r2SCAN predicts that Np3Rh4Ge4 [Immm] has a density of 11.57 g/cm³, an energy above competing phases of 29 meV/atom, a cohesive energy of 5.37 eV/atom and a states at Fermi level of 0.53 per eV per atom. r2SCAN+rVV10 predicts that tetragonal Sr2FeH5F [No. 107] has a density of 4.21 g/cm³, an energy above competing phases of 103 meV/atom and a cohesive energy of 3.44 eV/atom. r2SCAN predicts that hexagonal La2NiSb2 [No. 194] has a net moment of 0.00 μB/atom. r2SCAN gives TiFeSi [P-62m] a magnetisation of 0.14 T and a size of the spin polarisation at Fermi level of 29 %. PBE gives Sr2Mn2N3 [C2/c] a largest atomic moment of 1.07 μB, a magnetisation of 0.00 T and a lead of parallel spins over the best other order of -58 meV per magnetic atom. r2SCAN+rVV10 gives BeB7 [Cm] a net moment of 0.00 μB/atom. VASP (PBEsol) gives ZnTe:Li ([Li] = 10^17.5 cm⁻³, growth temperature 450 °C, anion share 1) (remark: in holes, at the solubility limit) a log10 of the doping limit per cm³ of 19.74. vdW-DF-cx gives tetragonal copper niobium selenide (Cu3NbSe4) [No. 121] a net moment of 0.00 μB/atom. PBEsol predicts that rhombohedral TiTaGe2 [No. 166] has a density of 9.061 g/cm³, a mean distance to the nearest neighbour of 2.567 Å, a lattice constant a of 3.635 Å, a lattice constant c of 17.98 Å and a mean distance from the Ge site to its 6 nearest neighbours of 2.578 Å. r2SCAN gives hexagonal TmCo3B2 [No. 191] (remark: 4f moments left out) a largest atomic moment of 0.57 μB, a magnetisation of 0.05 T, a size of the spin polarisation at Fermi level of 5 % and a lead of parallel spins over the best other order of -9 meV per magnetic atom. PBEsol gives half-Heusler ScNiSb (biaxially strained by +2.25% in the (001) plane) a lowest optical phonon at the zone centre (negative if imaginary) of 188.8 cm⁻¹, a mean lattice thermal conductivity at 300 K of 11.57 W/(m K), a lattice thermal conductivity across the c axis at 300 K of 10.95 W/(m K), a lattice thermal conductivity along the c axis at 300 K of 12.82 W/(m K) and a mean lattice thermal conductivity at 300 K with a single isotope of each element of 11.93 W/(m K). In experiments on unstrained ScNiSb (F-43m), the thermal conductivity is 8.1 W/(m K) (295 K, measured total). PBEsol predicts that alpha-alane (biaxially strained by +1.5% in the (0001) plane) has an elastic constant C33 of 115.0 GPa, an elastic constant C44 of 54.53 GPa, an energy relative to the unstrained cell of 0.755 meV/atom, a mean in-plane stress, positive in tension of 0.966 GPa, a Poisson's ratio (Hill average) of 0.028 and a longitudinal speed of sound in a polycrystal of 7.782 km/s.